DFT results

In experiments on unstrained FeNi3 (Pm-3m), the saturation moment per atom is 1.183 μB (magnetic induction). tetragonal FeNi3 (I4/mmm) (keeping the FePd3 lattice) was studied in mBEEF, where its net moment equals 1.4 μB per atom.

Within r²SCAN, LiMgBeH5 (C2/c) is found to have an electron mass (at 8° from [10−1]) of 0.38 m_e, an electron mass (along b) of 0.43 m_e and an electron mass (at 6° from [101]) of 0.99 m_e.

Within r²SCAN, a (105) slab of tetragonal Ca2Cu6As5 (I4/mmm) is found to have a work function of 4.6 eV.

cubic VMnFeAl (F-43m) was studied in r²SCAN, where its bulk modulus equals 115 GPa.